Calculated properties

Mg3Pt3SnSb2 (space group Imm2, #44); DFT (r2SCAN); smallest principal plasma frequency ħω_p 5.33 eV; solar-weighted absorptance of a planar surface 32 %; −ε1/ε2 at 633 nm 2.23; R at 633 nm 77 %; visible light transmittance of a film 10 nm thick 74 %
Cd3Hg3S5Se (space group P3m1, #156); DFT-PBEsol; lattice constant a 4.176 Å; cell length c 20.45 Å
Cu-covered Ir(111) held at 250 °C under 100 Pa; RPBE; lowest second-layer exchange energy 0.76 eV; O + H activation energy Ea 1.21 eV
Li2CuSiP (space group R3m, #160); DFT-PBE; mass per unit volume 3.03 g/cm³; energy above the lowest-energy combination of other phases 148 meV per atom; atomization energy per atom 3.28 eV atom⁻¹; electronic density of states at the Fermi level N(EF) 0.26 per eV per atom
ordered SnSe0.5Te0.5 (space group P21/m, #11), freestanding sheet, 2 layers; r²SCAN+rVV10; energy of cleavage 0.48 J m-2
Nb3BN (space group Cmcm, #63); DFT (r2SCAN); electrical resistivity due to phonon scattering at room temperature in the direction of highest conductivity, calculated with r²SCAN 20.42 μΩ cm; resistivity ratio of the least conductive to the most conductive direction at the r2SCAN level 2.17; r2SCAN electron-phonon resistivity at 77 K in the Ziman approximation 2.68 μΩ cm; phonon-limited temperature coefficient of resistivity α (r2SCAN, 300 K) 0.424 % per K; Drude relaxation time at room temperature (r2SCAN) 9.5 fs; r2SCAN plasma frequency 4.10 eV
delafossite LaCuO2 (space group R-3m); DFT-PBEsol; C33 205.1 GPa; C44 10.67 GPa; Poisson's ratio (Voigt–Reuss–Hill average) 0.387; longitudinal sound speed in the polycrystalline material 5.150 km/s; shear sound speed (polycrystalline) 2.212 km/s; θD from elastic constants 285.6 K
fluorite-type strontium chloride (space group Fm-3m, #225), at 3 GPa; DFT-PBEsol; softest optical mode frequency at q = 0 (negative if unstable) 167.3 cm-1; orientation-averaged phonon thermal conductivity at room temperature 4.982 W/(m·K); mean phonon thermal conductivity κph at room temperature, excluding phonon-isotope scattering 5.043 W/(m·K) [experimental value: SrCl2 (Fm-3m) at ambient pressure: thermal conductivity = 2.11 W/(m K) (ceramic, 300 K, hot-pressed, impure, corrected for 3 vol% TiO2 opacifier)]
RbLiSiO3 (space group Cc, #9); r²SCAN, of the electrons alone, at long wavelengths; refractive index (RI) 1.598; birefringence magnitude 0.029
lanthanum sesquicarbide (space group I-43d, #220); DFT-PBE; cell volume per atom 17.2 Å^3/atom [experimental value: volume = 17.14 Å³/atom (diffraction)]
TaMoSe4 (space group P-6m2, #187), on the lattice of TaMoS4; rev-vdW-DF2; computed band-gap energy 0.00 eV
SmZn4 (space group I4/mmm); DFT-PBE; bulk modulus 74 GPa